First-principles data

[r2SCAN+rVV10 shifted to the HSE06 gap] Ge3Te2Se in C2/m: index of refraction at 589 nm along a principal axis tilted 33° from a = 4.10, refractive index for 589 nm light polarised parallel to the b-axis = 4.39, n(589 nm) at 53° from c = 4.48
[r2SCAN+rVV10 with HSE06 band edges] Al4SnSe7 in Pc, F on Se's site, site 2a at 0.37 0.42 0.69 (remark: further charges may be stable): transition level (+1/−1) above E_v = 2.28 eV, transition level (+1/−1) below E_c = 0.93 eV
[HSE] Fr2CuAgO4 in Amm2, +3% uniaxial strain parallel to [100] (remark: doubtful: two programs disagree under PBEsol): b lattice parameter = 5.479 Å, mean transverse strain ε_trans = -0.678 %
[r²SCAN] Zr4CuGa in P4/mcc: bulk modulus B = 109 GPa
[r²SCAN] Sr5TaN5 in Pbcm: VB1–VB2 splitting = 0.00 eV
[r²SCAN] (LuxIn1−x)2Si2O7 (x = 0.65) in C2/m, configurationally random alloy: E_mix = 3.5 meV per atom, enthalpic interaction parameter = 0.085 eV per shared site, ρ_calc = 5.82 g/cm3, unit-cell volume increase over the Vegard value = 0.0 %
[r²SCAN] Ba2Zn3InAl4 in P-4m2: elastic tensor component C11 = 99.5 GPa, elastic tensor component C12 = 14.8 GPa, elastic tensor component C13 = 39.3 GPa, elastic tensor component C33 = 82.8 GPa, elastic tensor component C44 = 48.0 GPa, elastic tensor component C66 = 32.3 GPa
[HSE] CuGaO2 in Pm: maximum site-projected spin moment = 0.019 μB
[r²SCAN] anatase TiO2 in I41/amd, Ti vacancy (remark: the host may rearrange around v_Ti(0)): metastable acceptor level (0/−1) above E_v = 1.36 eV
[r²SCAN] Mg3Ag12In in P4/mmm: E_form = -0.1 eV per atom
[HSE06+BSE] double perovskite Ba2ScTaO6 in Fm-3m: lowest direct exciton binding energy = 0.567 eV, index of refraction at 589 nm (excitons included) = 2.180
[r²SCAN] brannerite-type CuV2O6(111) surface in C2/m, terminated by O over 2 O: E_surf = 0.5 J m⁻²
[r²SCAN] CaPtIn4 in Cmcm: elastic tensor component C11 = 109 GPa, elastic tensor component C12 = 33.5 GPa, elastic tensor component C13 = 61.2 GPa, elastic tensor component C22 = 130 GPa, elastic tensor component C23 = 44.6 GPa, elastic tensor component C33 = 84.8 GPa
[r2SCAN+rVV10] C14H11Cl3N4O2 in P-1: energy above the ground-state hull = 285 meV per atom, cohesive energy E_c = 4.96 eV per atom, ρ_calc = 1.72 g/cm3
[r²SCAN] Ca2InGa in P4/mmm: reflectivity at 450 nm = 54 %, reflectivity at 550 nm = 62 %, reflectivity at 633 nm = 70 %, reflectivity at 650 nm = 70 %
[r2SCAN+rVV10] double perovskite La2ZnTiO6: atomic volume = 12 Å3/atom; vs lab value: volume = 12.33 Å³/atom (diffraction)
[r²SCAN] NbFeB in Pmma: atomic volume = 11 Å3/atom; vs lab value: NbFeB (P-62m): volume = 11.22 Å³/atom (diffraction)
[GGA-PBEsol] InHCl in I4/mmm, under an applied pressure of 4 GPa (remark: doubtful: two programs disagree under PBEsol): atomic volume = 19 Å3/atom
[r²SCAN] CsBe2(HPO4)(PO4) in P-1: energy above the ground-state hull = 0.0 meV per atom, cohesive energy E_c = 5.39 eV per atom, ρ_calc = 3.32 g/cm3
[r2SCAN+rVV10] Ba2BiMnS5 in Cmc21: G-modulus = 20.8 GPa, elastic modulus = 54.1 GPa, negative ratio of transverse to axial strain = 0.30, ρ_calc = 4.88 g/cm3, bulk modulus B = 43.8 GPa, Ranganathan–Ostoja-Starzewski anisotropy index = 1.2
[r²SCAN] LaRh2Al2 in I4/mmm: small-sphere absorption in water over the 400–700 nm range = 16 μm²/μm³, small-sphere absorption in water over the 700–1350 nm range = 5.6 μm²/μm³
[r²SCAN] Ti4Ni3Rh2 in C2/m: average Ti Bader charge = 1.34 e, average Ni Bader charge = -0.83 e, average Rh Bader charge = -1.44 e
[LDA] TaPt2SSe5 in P3m1: near-Fermi-level density of states (DOS, window half-width ≈ 0.2 eV) = 0.277 states/eV per atom
[r²SCAN] Co2Zn in P4_32_12: maximum local magnetic moment = 1.95 μB, magnetization = 1.16 T, unsigned degree of spin polarisation at E_F = 46 %, E(lowest non-FM order) − E(FM) = 108 meV per magnetic atom